formula & space group & case & experimental value & method & volume [Å³/atom] \\
\hline
hexagonal ScFe3B2 & P6/mmm & - & - & DFT (r2SCAN) & 10.7 \\
wurtzite LiBr & P63mc & at 3 GPa & LiBr (Fm-3m) at ambient pressure: volume 20.81 Å³/atom (diffraction) & DFT (PBEsol) & 21.9 \\